DFT results

CeCo4B4-type B4LuRh4 by DFT (r2SCAN) => average volume per atom 11.4 Å3/atom [observed: B4LuRh4 (Ccce): volume 11.36 Å³/atom (diffraction)]
LaZrPd4Al2 [P-6m2] by DFT (r2SCAN) => real part of the dielectric function at 633 nm 1.8, absorptive part ε2 of the complex permittivity for 633 nm light 11